{"formula": "C10H16N4O4", "sg": "#14", "case": "external pressure of 1 GPa", "xc": "HSE06+D3(BJ)", "computed band-gap energy [eV]": 4.80}
{"formula": "Ba3MgFe2O9", "sg": "#164", "xc": "hybrid DFT (HSE06)", "computed band gap in one spin channel [eV]": 2.17}
{"formula": "Na2GeOsO6", "sg": "#1", "xc": "DFT (r2SCAN)", "magnetic moment per atom [μ_B/atom]": 0.00}
{"formula": "Mg7NiO8", "sg": "#123", "xc": "PBEsol+U", "total (electronic + ionic) dielectric constant": 10.5}
{"formula": "CoSc2O4", "sg": "#227", "xc": "r2SCAN+U", "mean atoms-in-molecules (AIM) charge on Co [e]": 1.39, "mean atoms-in-molecules (AIM) charge on Sc [e]": 2.07, "mean atoms-in-molecules (AIM) charge on O [e]": -1.38}
{"formula": "L21 MgNi2Sn", "case": "Cu as a dilute alloying solute", "xc": "DFT (r2SCAN)", "remark": "it replaces Mg; with a chemical potential of -0.43 eV for the replaced atom", "heat of solution with respect to the pure elemental solute [eV]": 0.25}
{"formula": "NbIr", "sg": "P4/mmm", "xc": "HSE06+D3", "unit cell dimension a [angstrom]": 2.809, "c-axis length [angstrom]": 3.815, "lab value": "a = 2.848, c = 3.863 Å (diffraction)"}
{"formula": "NaHg2GaF8", "sg": "#10", "xc": "DFT (r2SCAN)", "computed E_g^dir (with SOC) [eV]": 2.40}
{"formula": "BaBTe3", "sg": "#1", "xc": "DFT (r2SCAN)", "enthalpy of formation [eV per atom]": -0.66}
{"formula": "C10H6O4", "sg": "#14", "xc": "r2SCAN+rVV10", "energy separation between the two highest valence bands [eV]": 0.00}
{"formula": "HfS2Br2", "sg": "#2", "xc": "r2SCAN+rVV10", "Bader volume averaged over Hf sites [Å3]": 12.2, "Bader volume averaged over S sites [Å3]": 25.5, "Bader volume averaged over Br sites [Å3]": 32.7}
{"formula": "SrPdAuGe2", "sg": "I-4m2", "xc": "DFT (r2SCAN)", "unscreened Drude plasma frequency ħω_p [eV]": 5.38, "unscreened plasma energy (minimum over polarisation directions) [eV]": 5.01, "lowest bulk plasmon energy [eV]": 13.69, "plasmonic quality factor −ε_1/ε_2 at 633 nm": 0.09, "α_s (opaque sample) [%]": 43, "daylight transmittance of a 10 nm film [%]": 42}
{"formula": "Sr10Pd", "sg": "#12", "xc": "DFT (r2SCAN)", "ω_p [eV]": 1.29, "root-mean-square Fermi velocity [×10⁵ m/s]": 2.41, "ρ_0 × λ [×10⁻¹⁶ Ω m²]": 79.0, "lowest plasma frequency ω_p [eV]": 0.97, "max. plasma freq. [eV]": 1.46, "figure of merit ρλ along the optimal transport axis [×10⁻¹⁶ Ω m²]": 66.3}
{"formula": "In7GaO12", "sg": "C2/c", "case": "interstitial O", "xc": "r2SCAN with HSE06 band edges", "remark": "further charges may be stable", "spectral width of the emission at T = 300 K (e⁻ capture, initial q = +1) [eV]": 0.60}
{"formula": "Mn2Ni3Ga", "sg": "#164", "xc": "DFT (r2SCAN)", "ρλ product along the least favorable axis [×10⁻¹⁶ Ω m²]": 11.2, "spin polarisation of the current [%]": 68}
{"formula": "Y3Ru2Cu", "sg": "#123", "xc": "DFT (r2SCAN)", "shear elastic modulus [GPa]": 41.8, "Young's modulus (Y) [GPa]": 110, "Poisson's ratio σ": 0.31, "volumetric mass density [g/cm3]": 7.36, "inverse volume compressibility [GPa]": 96.6, "universal anisotropy index A^U": 0.36}
{"formula": "Mg2Rh5PtB2", "sg": "P4/mbm", "xc": "DFT (r2SCAN)", "N(E_F) [per eV per atom]": 0.74}
{"formula": "K3Li2PdF9", "sg": "#164", "xc": "r2SCAN shifted to the HSE06 gap", "E_onset (direct absorption, α = 1/μm) [eV]": 3.78, "computed absorption threshold measured from the band-gap energy [eV]": 0.34, "E_onset (direct absorption, α = 10/μm) [eV]": 4.15, "α_dir(589 nm) [per μm]": 0.00, "ideal PCE at 0.5 μm absorber thickness (direct transitions only) [%]": 0.4}
{"formula": "Nb2Au3", "sg": "#139", "xc": "DFT (r2SCAN)", "computed SOC-corrected band gap [eV]": 0.00}
{"formula": "Ca2YHfSb4", "sg": "#10", "xc": "r2SCAN+rVV10", "colour parameter L*": 67, "a* value": 4, "colour coordinate b*": 13, "chroma in the CIE L*a*b* colour space": 13}
{"formula": "Ag(001) on Si3N4(10−10) (β-silicon nitride structure)", "xc": "r2SCAN+rVV10", "remark": "this method failed its lab check", "ideal work of separation [J/m²]": 1.58, "work of adhesion (limited to the metal's work of cohesion) [J/m²]": 1.58, "contact angle [degrees]": 77}
{"formula": "MnVI4", "sg": "#43", "xc": "r2SCAN+U+rVV10", "volumetric mass density [g/cm3]": 5.21, "formation energy ΔE_cp relative to the most competing phases [meV per atom]": 74}
{"formula": "crystalline W3TiC4/a-Al2O3", "xc": "r2SCAN with HSE06 band edges", "remark": "a learned potential made the glass; doubtful", "p-type SBH [eV]": 4.087}
{"formula": "AgZnAl2", "sg": "#99", "xc": "DFT (r2SCAN)", "imaginary part of the interband dielectric function at 0.5 eV": 138, "imaginary part of the interband dielectric function at 0.75 eV": 57, "imaginary part of the interband dielectric function at 1 eV": 24, "imaginary part of the interband dielectric function at 1.25 eV": 15, "imaginary part of the interband dielectric function at 1.5 eV": 20, "imaginary part of the interband dielectric function at 2 eV": 28}